Formula  Space group  Case  Functional  Atomic volume [Å3/atom]  observed
magnesium scandium sulfide  Fd-3m  -  r2SCAN meta-GGA  21.6  volume = 21.43 Å³/atom (diffraction)
cubic perovskite potassium zinc fluoride  -  -  PET-OMAD-S (machine-learned potential)  13.3  volume = 13.29 Å³/atom (diffraction)
LiPdH3  Pm-3m  -  DFT (PBE)  8.6  -
Al3PN2  P3m1  -  PET-OMAD-S (machine-learned potential)  13.2  -
zinc-blende cadmium telluride  -  at a pressure of 3 GPa  r2SCAN meta-GGA  33.1  CdTe (F-43m) at ambient pressure: volume = 34.01 Å³/atom (diffraction)
NaCdP  P4/nmm  -  HSE06 hybrid DFT  22.2  -
scheelite-type strontium tungstate  -  -  DFT (PBE)  15.1  -
Ag3Ir  Pm-3m  -  TPSS  16.2  -
Na2NiP  Cmcm  -  r2SCAN meta-GGA  18.9  -
chalcopyrite CuGaS2  I-42d  -  HSE06 hybrid DFT  18.9  volume = 18.72 Å³/atom (diffraction)
BaTl2H2  P-3m1  -  r2SCAN meta-GGA  22.6  -
BGaP2  R3m  -  r2SCAN meta-GGA  15.8  -
Mo2As2O  R-3m  -  DFT (PBEsol)  19.5  -
LuAlF6  Cmmm  -  r2SCAN meta-GGA  13.7  -
CrSiB  Cmcm  -  r2SCAN meta-GGA  9.4  -
PdZrCl6  C2/c  -  r2SCAN+rVV10  26.6  -
2H-molybdenum diselenide  -  -  r2SCAN+D4  22.9  -
Y2CoRuO6  P21/c  -  r2SCAN meta-GGA  11.3  -
Hf2Ge  I4/mcm  -2.4% (001) biaxial strain  BLYP  19.6  -
NaNiV2O6  Immm  -  r2SCAN meta-GGA  9.6  -
HfNbSi  P3m1  -  DFT (PBEsol)  18.5  -
Li2PdGa  F-43m  -  LAK  14.6  -
tantalum dinitride  C2/m  -  r2SCAN meta-GGA  10.1  -
ordered K0.75Na0.25Cl  P4/mbm  -  r2SCAN meta-GGA  29.4  -
BaThTe4  C2/m  -  r2SCAN+rVV10  35.3  -
C15 ZrMo2  Fd-3m  -1.2% (001) biaxial strain  DFT (PBE)  18.2  unstrained ZrMo2 (Fd-3m): volume = 17.92 Å³/atom (diffraction)
yttrium fluoride  Pm-3m  -  DFT (PBEsol)  20.3  YF3 (Pnma): volume = 11.95 Å³/atom (diffraction)
luzonite-type In0.25Ga0.75P  -  -  DFT (PBEsol)  21.3  -
silicon dibromide  R-3  -  r2SCAN+D4  34.4  SiBr2 (C2/c): volume = 34.42 Å³/atom (250 K, diffraction)
wurtzite copper(I) chloride  -  -  GFN1-xTB (tight binding)  20.9  volume = 21.25 Å³/atom (diffraction)
Au2Ni2Pd2InGe  P3m1  1:1 superlattice  DFT (PBEsol)  15.2  -
CsAgSiAs2  Cmme  -  r2SCAN meta-GGA  29.7  -